CrGa2S4 in I-4, tetragonal by HSE06 → computed bandgap energy 2.40 eV
NaCd4P3 in R-3m, (11-20) surface, 4.3 Å film by PET-OMat-S (machine-learned potential) → γ_surf 0.40 J/m²
CdCu2GeSTe3 in Cm, monoclinic, vacant Ge site, Δμ at the growth limit of lowest defect ΔHf by r2SCAN+rVV10 with HSE06 band edges → defect formation energy ΔHD,q (q = +2, EF = EV) 1.94 eV, defect formation energy ΔHD,q (q = -2, EF = EV) 3.22 eV, defect formation energy ΔHD,q (q = -3, EF = EV) 3.84 eV, defect formation energy ΔHD,q (q = -4, EF = EV) 5.23 eV
ordered CdS0.5Se0.5 in I41/amd, tetragonal by r²SCAN → volume 21.7 Å3/atom
ordered Hg0.2Zn0.8S0.8Se0.2 in R3m, rhombohedral by PBEsol → compression modulus 70 GPa
BaHfN2O8 in C2/m by r2SCAN+D3(BJ) (remark: doubtful: it includes the strain energy of another functional's geometry) → heat of formation -1.44 eV per atom
BrCsTe2Th in P21/m, monoclinic by r2SCAN+rVV10 → electric field gradient Vzz at Cs -4.75 ×10²¹ V/m², EFG asymmetry (Cs) 0.30, unsigned quadrupole coupling constant (QCC) of Cs 0.394 MHz, position of the highest-frequency peak in the cesium NQR spectrum 0.084 MHz, electric field gradient Vzz at Th 6.36 ×10²¹ V/m², EFG asymmetry (Th) 0.13
Ag2La3Rh in Cmmm, orthorhombic by r²SCAN → silver 4d occupation number per atom 9.7, band center ε_4d − EF of occupied Ag states -5.14 eV
monoclinic HfO2 in P21/c, N on O's site next to Si on Hf's site by HSE06 (remark: N_O–Si_Hf(+4) has rearranged away from the named sites) → (3+/4+) level relative to the valence band maximum 1.03 eV, (3+/4+) level's depth below the conduction band minimum 4.65 eV
CCo6NZn2 in P4/mmm, tetragonal by r²SCAN → optical reflectivity R at 450 nm 42 %, optical reflectivity R at 550 nm 51 %, optical reflectivity R at 633 nm 54 %, optical reflectivity R at 650 nm 56 %
B4H16LiY in P-42m, tetragonal, holes by r2SCAN+SOC → thermoelectric power (TEP) at 600 K with doping of 1e+18 per cubic centimetre 755 uV/K, thermoelectric power (TEP) at 600 K with doping of 1e+19 per cubic centimetre 556 uV/K, thermoelectric power (TEP) at 600 K with doping of 1e+20 per cubic centimetre 359 uV/K, thermoelectric power (TEP) at 600 K with doping of 1e+21 per cubic centimetre 169 uV/K
FTeY in P-6m2, hexagonal by PET-MAD-S 1.6 (machine-learned potential) → average lattice thermal conductivity at 300 K 4.805 W/mK, κL (⊥ c, 300 K) 4.221 W/mK, phonon thermal conductivity along the c-axis at 300 K 5.974 W/mK, directionally averaged lattice thermal conductivity at 300 K without isotope scattering 4.902 W/mK
M-O4TaY (010) in C2/c, monoclinic, outermost layer 2 O, subsurface Y, from the bulk band edges by r²SCAN → surface ionization potential 7.83 eV
AsLaSe4Sr4 in I4/mmm, tetragonal by r2SCAN+rVV10 → volume 30.1 Å3/atom
Y3GaOS in P21/m by r²SCAN → NN Y–O separation 2.21 Å, NN Y–S separation 2.78 Å, NN Y–Ga separation 2.89 Å
Sr12Si3GeO4 in Pm, +3% uniaxial strain along [001], other dimensions held by r²SCAN → ⟨dNN⟩ 2.708 Å, minimum first-shell coordination distance d_min of Sr 2.567 Å, longest Sr bond length in the first coordination shell 2.625 Å
Ag7MgSb2Zn2 in Cmmm, orthorhombic by r²SCAN → optical reflectivity R at 450 nm 64 %, optical reflectivity R at 550 nm 65 %, optical reflectivity R at 633 nm 66 %, optical reflectivity R at 650 nm 66 %
Ga4In2O9 in P-3c1, trigonal, temperature: 300 K by r²SCAN → cubic anharmonicity of the forces at classical thermal amplitudes as a percentage of the harmonic term 14, percent of heat-carrying phonon scattering due to four-phonon processes 7, percentage of lattice thermal conductivity from wave-like tunnelling 10
Cr3Ga4 in C2/m, monoclinic by r²SCAN → highest spin moment in any atom-centred sphere 3.07 μ_B
Cu2ZnZr in P63/mmc, hexagonal by r²SCAN → volume 15.1 Å3/atom; vs measured: Cu2ZnZr (Fm-3m): volume 14.75 Å³/atom (diffraction)
Ti2Fe2GaC3 in P63/mmc, double counting: fixed, bands: pbesol, kelvin: 600 by PBEsol+DMFT at 600 K with a fixed double counting → relative DMFT spectral weight of the magnetic ions at the poorer gap edge (taken as 0 for no gap or a gap set by a wide band) 0.00 %
AgNCO in P21/m, W substituting for Ag, 1 in 8 by r2SCAN+D3(BJ) (remark: doubtful) → net spin magnetisation per cell 5 μ_B
Cu2O4Zn in P-1, triclinic by r²SCAN → conduction-band density-of-states effective mass 2.3 m0, CB effective density of states at 300 K 8.8e+19 cm^-3, energy distance from the lowest conduction band to the next 0.25 eV, effective mass of a hole (m*h) 2.2 m0, m*_DOS,h 2.3 m0, effective density of states in the valence band at 300 K 8.8e+19 cm^-3
TaCo3Zn2 in Cmmm by r²SCAN → fractional change in magnetic moment per fractional change in volume 2.12, bulk modulus under hydrostatic loading 167 GPa